{"formula": "orthorhombic Ag5VO4F2", "sg": "No. 38", "xc": "r2SCAN", "formation energy per atom [eV/atom]": -1.2}
{"formula": "monoclinic BiSnSe2I", "sg": "No. 11", "xc": "r2SCAN+rVV10", "EFG Vzz (I) [×10²¹ V/m²]": -30.6, "EFG asymmetry parameter η at the I site": 0.66, "absolute value of eQV_zz/h at the iodine nucleus [MHz]": 509, "highest-frequency I NQR line [MHz]": 142}
{"formula": "tetragonal Na3MoO4Cl", "sg": "No. 129", "xc": "optB88-vdW", "average volume per atom [A^3/atom]": 17, "lab value": "volume = 16.66 Å³/atom (296 K, diffraction)"}
{"formula": "orthorhombic FrLuZnTe3 (francium lutetium zinc telluride)", "sg": "No. 63", "xc": "r2SCAN+rVV10", "Lu 5d orbital occupancy per atom": 2.0, "Lu 4f orbital occupancy per atom": 14, "Lu 4f-band center vs. VBM (occupied states) [eV]": -5.11, "Zn 3d orbital occupancy per atom": 10, "Zn 3d-band center vs. VBM (occupied states) [eV]": -7.02, "Te 5s orbital occupancy per atom": 1.8}
{"formula": "Er", "sg": "P63/mmc", "xc": "optB86b-vdW", "average volume per atom [A^3/atom]": 30, "lab value": "volume = 30.50 Å³/atom (43 K, diffraction)"}
{"formula": "rhombohedral Sr-Ca-Pt-Zn compound SrCaPt3Zn", "sg": "No. 160", "case": "under uniaxial strain of -1.5% in the [1-100] direction", "xc": "r2SCAN", "minimum optical phonon frequency ω_min at the Γ point (imaginary modes negative) [1/cm]": 73.99}
{"formula": "tetragonal cupric oxide (CuO)", "sg": "No. 131", "xc": "r2SCAN", "percentage change in lattice constant a for a volume change of 1%": 0.44, "percent c-axis strain at 1% volumetric strain": 0.11}
{"formula": "orthorhombic Zr-Co-Pt compound Zr6CoPt2", "sg": "No. 38", "xc": "r2SCAN", "interband part of Im ε(ω) at a photon energy of 3 eV": 16, "interband part of Im ε(ω) at a photon energy of 5 eV": 11}
{"formula": "monoclinic Mg2PbGeP2As2", "sg": "No. 5", "xc": "PET-MAD-S 1.6+D3(BJ) (machine-learned potential)", "formation energy per atom [eV/atom]": -0.3}
{"formula": "rhombohedral AgAsSe2", "sg": "No. 166", "case": "negative charge carriers (e⁻)", "xc": "r2SCAN + SOC", "remark": "The undoped crystal's own electrons and holes change the coefficient by 10 μV/K or more up to 10¹⁹ per cm³ at 300 K, up to 10²⁰ at 600 K and up to 10²⁰ at 900 K, and the second set's often at heavier doping and lower temperature too. Those values hang on the gap, and on giving electrons and holes the same relaxation time. r2SCAN usually makes a gap too narrow. HSE06 gives these bands a gap of 0.36 eV", "thermopower at 600 K for a doping level of 1e+18 cm⁻³ [μV K⁻¹]": -23, "thermopower at 600 K for a doping level of 1e+19 cm⁻³ [μV K⁻¹]": -53, "thermopower at 600 K for a doping level of 1e+20 cm⁻³ [μV K⁻¹]": -170, "thermopower at 600 K for a doping level of 1e+21 cm⁻³ [μV K⁻¹]": -76}
{"formula": "hexagonal KCaBO3", "sg": "No. 194", "xc": "r2SCAN shifted to the HSE06 gap", "ordinary index no at 589 nm (E ⊥ c)": 1.66, "index of refraction along c at a wavelength of 589 nm": 1.64}
{"formula": "tetragonal Co-Ni-Pd compound Co2NiPd", "sg": "No. 123", "xc": "r2SCAN", "formation energy per atom [eV/atom]": 0.0}
{"formula": "tetragonal SrNi2P2 (strontium nickel phosphide)", "sg": "No. 139", "xc": "r2SCAN", "formation energy per atom [eV/atom]": -0.9}
{"formula": "orthorhombic ordered Hf0.5Ti0.5Ge2", "sg": "No. 38", "case": "(001)-plane biaxial strain: -1.2%", "xc": "PBEsol", "minimum optical phonon frequency ω_min at the Γ point (imaginary modes negative) [1/cm]": 95.14}
{"formula": "SnV3O8", "sg": "Cm", "xc": "r2SCAN+U", "Curie transition temperature [K]": 196, "molecular-field ordering temperature [K]": 375, "θCW [K]": 359, "magnon energy bandwidth [meV]": 343, "spin-wave stiffness constant D [meV Å²]": 263, "Aex [pJ/m]": 2.2}
{"formula": "BaS (100)/BaSi2O5 (100)", "xc": "r2SCAN+rVV10", "W_sep [J/m2]": 0.606, "shortest interfacial contact distance [Å]": 2.84, "interface dipole [eV]": 1.55}